Calculations on TaWTiRu in F-43m, No. 216 (on the lattice of TaWMoRu) with PBEsol yield a c44 of 70.35 GPa, a direction-averaged Drude plasma frequency of 5.352 eV, a direction-averaged ρλ of 11.74 10⁻¹⁶ Ω m², a Poisson's ratio (Hill) of 0.346, a v_L (polycrystal) of 5.008 km s⁻¹ and an isotropic aggregate V_S of 2.429 km s⁻¹.
Calculations on ordered K2Te0.75Se0.25 in Pm-3m, No. 221 with PBEsol+D3(BJ) yield a heat of formation of -1.11 eV atom⁻¹.
Calculations on K2Mn3F12 in R-3m, No. 166 with r²SCAN+U (remark: the magnetic order is undecided) yield a site magnetic moment (max.) of 4.12 μ_B, a saturation magnetisation μ_0M_s of 0.51 T and a lowest energy among non-FM spin configurations, referenced to FM of 0.0 meV per magnetic atom.
With r2SCAN, we obtain for CrO2 in R-3m, No. 166 a crystallographic density D_x of 4.25 g/cm³, a cohesive energy (E_coh) of 5.02 eV atom⁻¹ and an electronic DOS g(E_F) of 0.565 per eV per atom. When CrO2 (P42/mnm) is measured, the density is 4.9 g/cm³ and the cohesive energy is 5.16 eV per atom.
Calculations on Al3O3N in R-3m with r2SCAN yield a cell volume per atom of 9.1 Å^3/atom.
With SCAN, we obtain for Hf2ZrBC2 in P3m1 (+2% uniaxial strain along [0001]) a density of states N(E) averaged over approximately E_F ± 0.2 eV of 0.219 states/eV per atom.
Calculations on Heusler Rh2MnSn in Fm-3m, No. 225 with r2SCAN yield a saturation magnetisation μ_0M_s of 0.96 T and a modulus of the electron spin polarization P(E_F) of 64 %. In the lab, it shows a saturation moment per atom of 0.775 μB (L2_1).
With r2SCAN, we obtain for LiSrP in P6_3/mmc, No. 194 a cell volume per atom of 22.2 Å^3/atom.
With PET-MAD-S 1.6+D3(BJ) (machine-learned potential), we obtain for zinc-blende GaAs in F-43m (+1.5% biaxial strain in the (001) plane) a cell volume per atom of 22.8 Å^3/atom. When unstrained GaAs (F-43m) is measured, the volume is 22.59 Å³/atom (diffraction).
Calculations on Rb4WRe2O12 in P-3m1 with r²SCAN, of the electrons alone, at long wavelengths yield an optical index n of 1.595 and a n_max − n_min of 0.025.
With r2SCAN, we obtain for Li2NiF4 in Cmmm, No. 65 a computed band gap of 3.50 eV.
Calculations on Au5Cd8O2 in I4/mmm, No. 139 with r2SCAN yield a crystallographic density D_x of 12.01 g/cm³, an energy relative to competing phases of 59 meV atom⁻¹, a cohesive energy (E_coh) of 2.52 eV atom⁻¹ and an electronic DOS g(E_F) of 0.20 per eV per atom.
Calculations on rock-salt MnO in Fm-3m, No. 225 with derived from harmonic phonons (r²SCAN+U, with PBEsol+U's Born charges) yield a harmonic volumetric phonon heat capacity ρc_v at 298 K calculated with r²SCAN+U of 3.25 MJ/(m³·K).
With GW (G₀W₀@PBE), we obtain for Janus SnSSe in P3m1 (+2.4% uniaxial strain along [11-20]) a computed E_g (direct) of 1.530 eV.
Calculations on Ti3Cu4 in I4/mmm, No. 139 with r2SCAN yield a crystallographic density D_x of 6.89 g/cm³, an energy relative to competing phases of -3 meV atom⁻¹, a cohesive energy (E_coh) of 4.37 eV atom⁻¹ and an electronic DOS g(E_F) of 0.35 per eV per atom.
Calculations on the beta-Si3N4 (0001) surface in P6_3/m, No. 176 (5.8 Å film) with PBE0@PBE yield a computed band gap of 4.46 eV. Experimentally, bulk Si3N4 (amorphous) has a band gap of 5.0 eV (298 K).
With PBEsol, we obtain for B2 YZn in Pm-3m (+3% uniaxial strain along [001], other dimensions held) a density of states N(E) averaged over approximately E_F ± 0.2 eV of 1.145 states/eV per atom, a ⟨v_F⟩ of 2.902 10⁵ m/s, a direction-averaged Drude plasma frequency of 4.052 eV, a Drude ħω_p (ab-plane component) of 3.884 eV, a free-carrier plasma energy in the c direction of 4.370 eV and a direction-averaged ρλ of 11.21 10⁻¹⁶ Ω m².
With PBEsol, we obtain for LiAu3 in Pm-3m, No. 221 a density of states N(E) averaged over approximately E_F ± 0.2 eV of 0.310 states/eV per atom, a ⟨v_F⟩ of 7.356 10⁵ m/s, a VRH shear modulus G of 36.02 GPa, a Young's modulus (Voigt–Reuss–Hill average) of 98.96 GPa, a c11 of 162.2 GPa and a c12 of 114.9 GPa.
With r2SCAN, we obtain for YPt in Pm-3m, No. 221 a heat of formation of -1.27 eV atom⁻¹. As measured, YPt (phase not stated) has a formation enthalpy of -208 kJ/mol, or -1.078 eV/atom (298 K, high temperature calorimetry).
With r2SCAN, we obtain for ThIrAl2Si in I4mm a heat of formation of -0.93 eV atom⁻¹.
Calculations on Ni3CoO4 in R-3m with harmonic phonons (r²SCAN+U, with PBEsol+U's Born charges) yield a lowest q = 0 optical phonon wavenumber at the r2SCAN+U level (negative for an unstable mode) of 129 1/cm, a r2SCAN+U wavenumber of the highest optical mode at Γ excluding the non-analytical term of 561 1/cm, a lowest vibrational frequency among modes that double the unit cell (r2SCAN with Hubbard U, negative for an unstable mode) of 67 1/cm, a r2SCAN+U most negative phonon frequency (0 if no imaginary modes) of 0 1/cm, a phonon ω_max (r2SCAN+U) of 570 1/cm and a mean phonon wavenumber at the r²SCAN+U level of 318 1/cm.
Calculations on RbLuO2 in R-3m, No. 166 with r2SCAN yield a crystallographic density D_x of 7.47 g/cm³, an energy relative to competing phases of -98 meV atom⁻¹ and a cohesive energy (E_coh) of 5.64 eV atom⁻¹. In the lab, it shows a density of 7.6 g/cm³.
With r2SCAN, we obtain for NaVO2F2 in P2_1, No. 4 a crystallographic density D_x of 3.15 g/cm³ and a cohesive energy (E_coh) of 5.02 eV atom⁻¹.
Calculations on Fe2HfN3 in R3m, No. 160 with a learned potential, which relaxed it where DFT didn't yield a volume after relaxation with a machine-learning potential only of 11.66 Å^3/atom, a ΔE_f (MLIP-only relaxation) of -0.619 eV atom⁻¹ and a ML-predicted energy above hull at the ML-relaxed geometry of 98 meV atom⁻¹.